| Formula | Space group | System | Theory | Remark | Result | expt. |
|---|---|---|---|---|---|---|
| Al3BC | P63/mmc | holes | HSE06+SOC | - | Seebeck coefficient at 300 K (doping 1e+18 per cm³) 528 μV/K; Seebeck coefficient at 300 K (doping 1e+19 per cm³) 332 μV/K; Seebeck coefficient at 300 K (doping 1e+20 per cm³) 151 μV/K; Seebeck coefficient at 300 K (doping 1e+21 per cm³) 38 μV/K | - |
| gold aluminum selenide (AuAlSe₂) | P4₂/m, #84 | (101)-oriented surface, outermost layer Se, subsurface AlSe, from the bulk band edges | hybrid DFT (HSE06) | - | surface electron affinity 3.31 eV | - |
| CrGeON | P4/mmm, #123 | - | DFT (r2SCAN) | - | field gradient Vzz (N) -3.27 ×10²¹ V/m²; field gradient's asymmetry (N) 0.00; quadrupole coupling size (N) 1.62 MHz; highest NQR line (N) 1.21 MHz | - |
| P6₃/m Ba₄Ta₂O₉(101̄0) with a Fm3̄m YP(100) overlayer | - | - | r²SCAN+rVV10 | this method failed a lab check: work of separation | work of separation 0.52 J/m² | - |
| ordered Cs₂Se₀.₅Te₀.₅ | R3̄m, #166 | - | HLE16 | - | mean electron mass 0.43 electron masses | - |
| ordered Cs₂Se₀.₅S₀.₅ | P4/mmm, #123 | - | r²SCAN+rVV10 | - | calculated least direct gap 2.12 eV | - |
| gallium aluminum chromium oxide (Ga₂AlCrO₆) | R3, #146 | - | r²SCAN+U and HSE06 | - | largest shear thickness coupling k2 2.5 %; largest clamped film e31f 0.65 C/m²; largest harvesting figure 4.0 GPa | - |
| Mn-Pd-Ni compound MnPd₄Ni₄ | I4/mmm, #139 | - | DFT (r2SCAN) | - | volume 13.0 Å³ per atom | - |
| niobium tungsten selenide (Nb₃WSe₈) | Cm, #8 | - | r²SCAN+rVV10 | - | barrier to sliding 1.74 meV/Å²; barrier to sliding, at the harder gap if there are two 1.74 meV/Å² | - |
| amorphous HfAl2O5 | - | Sn on Al's site | hybrid DFT (HSE06) | this method failed its lab check; a learned potential made the glass | standard deviation over sites of the transition level above valence band (+1/0) 0.37 eV; standard deviation over sites of the transition level above valence band (0/-1) 0.48 eV; standard deviation over sites of the transition level above valence band (+1/-1) 0.21 eV | - |
| Co-Pd compound Co₃Pd₅ | P4/nmm, #129 | - | DFT (r2SCAN) | - | net moment 0.96 μB per atom | - |
| mercury niobium fluoride (Hg₃NbF₆) | P3̄1m, #162 | - | r²SCAN+rVV10 | - | electrons per atom (filled shells, Hg 5d) 10; band centre from the Fermi level (filled shells, Hg 5d) -7.08 eV; electrons per atom (filled shells, Nb 4d) 2.2; band centre from the Fermi level (filled shells, Nb 4d) -6.83 eV; electrons per atom (filled shells, F 2p) 5.5; band centre from the Fermi level (filled shells, F 2p) -5.26 eV | - |
| YSbS3 | P21/m | S vacancy, site 2e at 0.46 0.25 0.33, in the growth that favours it most | r²SCAN+rVV10 with HSE06 band edges | further charges may be stable | formation energy with Fermi level in mid gap 1.06 eV | - |
| Cu₃TaTe₂Se₂ | Cmm2, #35 | absolute temperature 600 K | r²SCAN+rVV10 | - | lattice thermal conductivity 2.3 W/(m K); isotopically pure lattice thermal conductivity 2.3 W/(m K); lattice thermal conductivity in 100 nm grains 1.5 W/(m K); lattice thermal diffusivity 1.3 mm²/s; isochoric heat capacity 1.71 MJ/(m³ K); heat capacity weighted anharmonic linewidth percent of frequency 4.0 | - |
| MgHf2C | R-3m | - | DFT (r2SCAN) | - | mean Bader basin volume (Mg) 11.7 Å³; mean Bader basin volume (Hf) 23.1 Å³; mean Bader basin volume (C) 14.2 Å³ | - |
| scandium selenide (Sc₂Se₃) | Fddd, #70 | - | DFT (r2SCAN) | - | band gap's slope at 300 K (by thermal expansion) 0.11 meV/K; band gap's zero point shift (by thermal expansion) 17 meV; band gap's shift at 300 K (by thermal expansion) 41 meV | - |
| cementite (Fe₃C) | - | - | DFT (r2SCAN) | - | volume 9.6 Å³ per atom | volume 9.70 Å³/atom (300 K, diffraction) |
| Ba2CaWO6 | C2/m | - | DFT (r2SCAN) | - | energy above hull 0.0 meV/atom; cohesive energy 6.19 eV/atom; density 6.66 g/cm³; formation energy with spin-orbit coupling -3.068 eV/atom | - |
| fcc Ar | Fm3̄m, #225 | - | HSE06+BSE | - | binding energy of the lowest direct exciton 2.466 eV; energy of the lowest bright exciton 7.731 eV; refractive index at 589 nm with excitons 1.396 | exciton binding energy 2.08 eV (solid, 20 K, n = 1 exciton, including central cell correction, vacuum ultraviolet reflectance), refractive index 1.29 (solid, 20 K) |
| Li₂PbGeS₄ | I4̄2m, #121 | - | B3LYP | - | energy of formation -0.96 eV per atom | - |
| BiAlTeO₆ | P312, #149 | - | DFT (r2SCAN) | - | electron mass (in the ab plane) 0.65 m_e; electron mass (along c) 0.83 m_e | - |
| rubidium lead cobalt fluoride (Rb₂PbCoF₆) | C2/m, #12 | - | r²SCAN+U | - | electrons per atom (filled shells, Co 3d) 7.1; band centre from the valence band top (filled shells, Co 3d) -2.14 eV; electrons per atom (filled shells, F 2p) 5.7; band centre from the valence band top (filled shells, F 2p) -3.61 eV | - |
| K4Ru(NO2)6 | R-3 | (10-14) surface, ending in O over O, K (out of KN), N (out of KN), O and K | DFT (r2SCAN) | - | outer atoms move out from slab middle (O) -0.06 Å | - |
| sodium cerium praseodymium selenide (Na₂CePrSe₄) | P2/m, #10 | - | r²SCAN+rVV10 shifted to the HSE06 gap | - | refractive index at 589 nm (perpendicular to the bc plane) 2.19; refractive index at 589 nm (along b) 2.32; refractive index at 589 nm (along c) 2.33 | - |